DFT-HSE06 gives orthorhombic tridymite (SiO2) in C2221 (+2% biaxial strain in the (100) plane) a computed minimum vertical band gap of 7.245 eV, an energy relative to the unstrained structure of 3.562 meV per atom and an average of the two in-plane principal stresses (tension taken as positive) of 1.777 GPa. When unstrained SiO2 (P42/mnm) is measured, the optical gap is 8.75 eV (single crystal, 290 K, optical absorption threshold).
r2SCAN+D3(BJ) predicts that C20H8N2S4 in P21, No. 4 (at 1.5 GPa) has a computed minimum vertical band gap of 1.837 eV.
B1WC gives Cd2SiO4 in I-42d, No. 122 a computed minimum vertical band gap of 2.983 eV.
DFT-HSE06 gives Mg2ZnO3 in P-3m1, No. 164 a computed minimum vertical band gap of 5.068 eV.
sX-LDA gives YSeI in Pmmn, No. 59 (-1% biaxial strain in the (001) plane) a computed minimum vertical band gap of 2.587 eV, an energy relative to the unstrained structure of 1.831 meV per atom and an average of the two in-plane principal stresses (tension taken as positive) of -0.867 GPa.
HSEsol gives AgPCO in P21/m, No. 11 a computed minimum vertical band gap of 2.508 eV.
DD-r2SCANH predicts that Ga2AlN3 in P3m1, No. 156 (+1% uniaxial strain along [0001]) has a computed minimum vertical band gap of 4.049 eV. Experiment gives Ga2AlN3 (alloy, P63mc) a band gap of 4.09 eV (film, photoluminescence peak).
optB88-vdW gives C4H5NO4S in P-1, No. 2 a computed minimum vertical band gap of 3.528 eV.
DFT-PBEsol gives Zn2GePbP4 in I-4, No. 82 a computed minimum vertical band gap of 0.488 eV.
DFT-HSE06 gives the (0 0 1) face of Ag4TeO5 in I4/m, No. 87 (7.8 Å film) a computed minimum vertical band gap of 1.576 eV.
DFT-HSE06 gives RbBiTe2 in R-3m, No. 166 a computed minimum vertical band gap of 1.807 eV.
TPSSh gives Mg2CdHgZn2Te6 in P2, No. 3 (+2.4% biaxial strain in the (001) plane, other dimensions held) a computed minimum vertical band gap of 1.018 eV.
DFT (LDA) predicts that In4Al3PAs6 in R3m, No. 160 has a computed minimum vertical band gap of 0.370 eV.
r2SCAN0 gives C4H4S2 in P21, No. 4 a computed minimum vertical band gap of 3.788 eV.
RS-DDH+SOC gives bcc Ar a computed minimum vertical band gap of 14.06 eV. In the lab, Ar (solid, Fm-3m) shows a band gap of 14.17 eV (Wannier exciton series limit, exciton absorption spectra).
HSE06+D3 predicts that N3Cl in Cmc21, No. 36 (at 4 GPa) has a computed minimum vertical band gap of 3.548 eV.
B3PW91 gives ScAg3As2O8 in C2/m (+3% uniaxial strain along [010]) a computed minimum vertical band gap of 3.138 eV.
rev-vdW-DF2 gives InSiS3 in P-31m (+2% uniaxial strain along [1-100]) a computed minimum vertical band gap of 1.714 eV.
B3LYP gives Bi4As2Se3 in P-3m1, No. 164 (-1% uniaxial strain along [1-100]) a computed minimum vertical band gap of 1.215 eV.
DD-RSH-CAM+SOC predicts that Zn2HfO4 in C2/m (+1% biaxial strain in the (010) plane) has a computed minimum vertical band gap of 6.074 eV.
r2SCAN+D3(BJ) predicts that RhAsSe in P213 (at 10 GPa) has a computed minimum vertical band gap of 1.662 eV.
HSE06@PBE predicts that KSbF6 in Fm-3m, No. 225 has a computed minimum vertical band gap of 7.835 eV.
DFT-HSE06 predicts that YNbSe4 in C2/c, No. 15 has a computed minimum vertical band gap of 0.664 eV.
rev-vdW-DF2 gives CTe2 in P42/mnm, No. 136 a computed minimum vertical band gap of 1.355 eV.
HSEsol gives hexagonal perovskite Ba5Ta4O15 a computed minimum vertical band gap of 4.464 eV.
DFT (LDA) predicts that MgBiO3 in R-3, No. 148 has a computed minimum vertical band gap of 0.826 eV.
HISS+SOC gives SbSeCl in C2/m, No. 12 (+3% biaxial strain in the (100) plane, other dimensions held) a computed minimum vertical band gap of 2.143 eV.
r2SCAN50 gives La3YS6 in P3m1, No. 156 (-1.5% biaxial strain in the (11-20) plane) a computed minimum vertical band gap of 5.438 eV.
HSE06+D3(BJ) gives C4H12Pb in Pnma, No. 62 a computed minimum vertical band gap of 5.368 eV.
revPBE0 predicts that C4H5ClN2O4 in P21/c, No. 14 (at 3 GPa) has a computed minimum vertical band gap of 5.633 eV.
evGW@r2SCAN predicts that Cs2TlPO4 in Imm2, No. 44 has a computed minimum vertical band gap of 6.481 eV.
DFT-HSE06 gives PbTi2SnO6 in Amm2, No. 38 (+3.6% biaxial strain in the (001) plane, other dimensions held) a computed minimum vertical band gap of 2.571 eV.